Calculated properties

NaInO2 (Fd-3m) | HSE06 hybrid DFT | theoretical band gap 3.59 eV [experimental value: NaInO2 (R-3m): band gap = 3.9 eV (powder)]
CuAu-ordered GaAlN2 (P-4m2), +1.6% biaxial strain in the (001) plane | HSE06 hybrid DFT | theoretical band gap 4.10 eV
monoclinic GaGeVO₆ (No. 5) | DD-r²SCANH with spin-orbit coupling | theoretical band gap 7.04 eV
YCl3 (C2/m) | r²SCAN+rVV10 | theoretical band gap 5.02 eV
tetragonal BeHfAs (No. 129) | r2SCAN meta-GGA | theoretical band gap 0.00 eV
trigonal Zr₂TaC₂N (No. 156), fixed HfZr₂C₂N cell | DFT (PBEsol) | theoretical band gap 0.00 eV
tetragonal ordered HgS₀.₅Se₀.₅ (No. 115), fixed Cd₂SSe cell | HSEsol | theoretical band gap 0.00 eV
tetragonal AgLaSiS₄ (No. 82) | HSE06 hybrid DFT | theoretical band gap 1.54 eV [experimental value: AgLaSiS4 (P21/c): band gap = 3.33 eV]
tetragonal Rb₂FrGeF₇ (No. 127) | r2SCAN meta-GGA | theoretical band gap 5.12 eV
monoclinic MoWS₂Se₂ (No. 8), sheet, 3L | HSE03 | theoretical band gap 1.36 eV [experimental value: MoWS2Se2 (alloy, P63/mmc): optical gap = 1.74 eV (nanostructure, UV-Vis absorbance)]
alpha-quartz BeF₂ (No. 152) | B3LYP | theoretical band gap 10.90 eV
cubic La₄Ge₃ (No. 220) | HSE06 hybrid DFT | theoretical band gap 0.00 eV
zircon-type LuVO4 (I41/amd) | DD-r²SCANH with spin-orbit coupling | theoretical band gap 5.46 eV [experimental value: band gap = 3.76 eV (optical absorption)]
B1 KI, at p = 2 GPa | HSE06@PBE | theoretical band gap 5.24 eV [experimental value: KI (Fm-3m) at ambient pressure: optical gap = 5.8 eV (lowest absorption peak)]
hexagonal PF₅ (No. 194) | r²SCAN+D4 | theoretical band gap 8.56 eV
triclinic PdAsP (No. 2) | HSE06 hybrid DFT | theoretical band gap 0.75 eV [experimental value: PdAsP (phase not stated): band gap = 0.45 eV]
triclinic Au₂PtI₂Cl₂ (No. 2) | HSE06 hybrid DFT | theoretical band gap 2.44 eV
rutile SnO2 (P42/mnm) | DFT-LDA | theoretical band gap 1.08 eV [experimental value: band gap = 3.7 eV (rutile, 0 K)]
tetragonal KBF₄ (No. 141) | r²SCAN+rVV10 | theoretical band gap 8.78 eV
RbLi4F5 (P4/nmm) | r²SCAN0 | theoretical band gap 11.24 eV
alpha-GeTe, +2.4% (0001) biaxial strain, out-of-plane dimension fixed | DFT (PBE) | theoretical band gap 0.69 eV [experimental value: unstrained GeTe (R3m): optical gap = 0.8 eV (crystalline, approximate absorption edge, probably Burstein-shifted above the true gap)]
hexagonal Hf₂CP (No. 194) | r2SCAN meta-GGA | theoretical band gap 0.00 eV
monoclinic SnSrAs₂ (No. 10) | HSE06 hybrid DFT | theoretical band gap 0.00 eV
cubic Al₄Cu₃YO₁₂ (No. 206) | r2SCAN meta-GGA | theoretical band gap 0.59 eV